Simulation summary

| Crystal | Space group | System | measured | Method | Remark | Result |
|---|---|---|---|---|---|---|
| Tl₂SnS₃ | No. 12 | - | - | r²SCAN+rVV10 | - | d_NN(Sn–S) 2.37 Å; d_NN(Tl–S) 3.11 Å |
| In2S3 | I41/amd | (110) surface, ending in half a plane of In3S6 over In, from the bulk band edges | - | r2SCAN | - | surface ionization potential 6.59 eV |
| P-6m2 MoP(10-11) on P21/m V2O5(001) | - | - | - | r²SCAN+rVV10 | - | smallest cross-interface atomic separation 1.97 Å; interface dipole Δ -3.03 eV |
| YPtIn | No. 189 | - | - | r2SCAN | - | root-mean-square displacement of Y along one axis at 0 K 0.040 Å; root-mean-square displacement of Pt along one axis at 0 K 0.033 Å; root-mean-square displacement of In along one axis at 0 K 0.037 Å |
| L10 NbIr | - | biaxially strained by -0.8% in the (110) plane | - | PET-OMAD-S (machine-learned potential) | - | lowest zone-centre optic mode frequency (negative when imaginary) 149.6 cm^-1 |
| amorphous In57Ga33Si10 oxide | - | - | - | r²SCAN+rVV10 | a learned potential made the glass | mean Born effective charge (BEC) on gallium atoms 2.96 e; mean Born effective charge (BEC) on indium atoms 3.23 e; mean Born effective charge (BEC) on oxygen atoms -2.03 e; mean Born effective charge (BEC) on silicon atoms 3.26 e |
| LaBi₂O₄I | No. 123 | - | - | HSE06 | - | calculated energy band gap 2.09 eV |
| Al₄Sb₃As | No. 215 | - | - | r²SCAN+rVV10 | - | energy above the hull (EAH) 25 meV/atom; atomisation energy per atom 3.61 eV/atom; D_calc 4.14 g cm⁻³; heat of formation with spin-orbit effects included -0.304 eV/atom |
| C₁₄H₁₄O₇Zn | No. 4 | - | - | r²SCAN+rVV10 | - | m*_h,b 2.2 mₑ; hole effective mass along [100] 4.7 mₑ |
| TiV₇ | No. 166 | - | - | r2SCAN | - | bulk modulus K 123 GPa |
| Ca₂Ag₄In₃ | No. 164 | - | - | r2SCAN | - | density of states at the Fermi level 0.36 per eV per atom |
| B2NP | P-4m2 | - | - | vdW-DF2 | - | calculated energy band gap 1.82 eV |
| Be2Sn2P3Sb | C2 | on the lattice of Be2Sn2P3As | - | PBEsol | - | bulk modulus K 88 GPa |
| Ge₂ON₂ | No. 36 | Ni-for-Ge substitution (Ni_Ge), μ_i fixed by the host's decomposition phases | - | r²SCAN with HSE06 band edges | - | defect formation energy ΔH_D,q (q = +2, E_F = E_V) 3.83 eV; defect formation energy ΔH_D,q (q = +1, E_F = E_V) 3.74 eV; defect formation energy ΔH_D,q (q = 0, E_F = E_V) 4.56 eV; defect formation energy ΔH_D,q (q = -1, E_F = E_V) 6.21 eV; defect formation energy ΔH_D,q (q = -2, E_F = E_V) 9.82 eV |
| C₈H₂Mn₂O₆(112̄0) surface | No. 148 | terminated by Mn over O, from the bulk band edges | - | HSE06 | - | E_vac − E_CBM 2.76 eV |
| NaVO₂ | No. 12 | - | - | r²SCAN+U | - | net magnetization 0.00 Bohr magnetons per atom |
| La₂Y₃PdPt | No. 2 | - | - | HSE06 | - | calculated energy band gap 0.00 eV |
| Ga₈As₇P(331) surface | No. 216 | - | - | r2SCAN | may be polar | E_surf 0.93 J m⁻² |
| Ag₃AsS₄ | No. 31 | - | volume = 22.33 Å³/atom (diffraction) | PET-MAD-S 1.6 (machine-learned potential) | - | atomic volume 22.3 A^3/atom |
| Ba₃Sr₃NbO₈ | No. 166 | 300 K | - | r2SCAN | metallic, and in good metals electrons carry most of the heat; the lattice part leaves out scattering by electrons, so may be too high | κ_lat (a axis) 1.3 W/m·K; b-axis lattice thermal conductivity 1.3 W/m·K; κ_L,c 1.6 W/m·K |
| Zn₂TeSe | No. 160 | Te-on-Zn antisite (Te_Zn), under growth conditions most conducive to the defect, on the 3a site at (0, 0, 0) | - | r²SCAN+rVV10 with HSE06 band edges | - | defect formation energy ΔH_D,q (q = +2, E_F = E_V) 1.59 eV; defect formation energy ΔH_D,q (q = +1, E_F = E_V) 1.81 eV; defect formation energy ΔH_D,q (q = 0, E_F = E_V) 2.42 eV; defect formation energy ΔH_D,q (q = -1, E_F = E_V) 3.41 eV; defect formation energy ΔH_D,q (q = -2, E_F = E_V) 4.55 eV |
| Ru₅Rh₄ | No. 139 | - | - | r2SCAN | - | calculated energy band gap 0.00 eV |
| Ag₂PtCuAl₂ | No. 5 | - | - | HSE06 | - | lowest zone-centre optic mode frequency (negative when imaginary) 26.56 cm^-1 |
| kalsilite (KAlSiO₄) | No. 173 | - | - | r2SCAN | - | electron effective mass 0.51 mₑ |